Calculated properties

Cd3ZnS3Te in P3m1, at 2 GPa | r²SCAN | average volume per atom: 25.3 Å^3/atom
Ni$_{x}$Ge$_{1-x}$O (x = 0.625) in Fm$\bar{3}$m, disordered solid solution | r2SCAN+U (remark: The cell didn't keep the structure that is given, since its atoms moved up to 1.1 Å from their sites and it was strained by 5%, so its values are those of a distorted form) | average volume per atom: 11.4 Å^3/atom
D022 tantalum trialuminide | PET-OMat-S (machine-learned potential) | average volume per atom: 16.0 Å^3/atom [measured: volume = 15.75 Å³/atom (293 K, diffraction)]
TiNb$_{5}$ in Cmmm, at 10 GPa | SevenNet-l3i5 (machine-learned potential) | average volume per atom: 17.1 Å^3/atom
Xe (xenon) in Fm$\bar{3}$m, at 4 GPa | r2SCAN+D3(BJ) | average volume per atom: 42.1 Å^3/atom
SrIr$_{3}$In$_{2}$ in P6/mmm | PBEsol | average volume per atom: 19.8 Å^3/atom
SbN$_{2}$F$_{5}$ in Immm | r2SCAN+D3(BJ) (remark: doubtful: two programs disagree under rev-vdW-DF2) | average volume per atom: 16.1 Å^3/atom
TaNiIrPt in I-4m2 | r²SCAN | average volume per atom: 14.3 Å^3/atom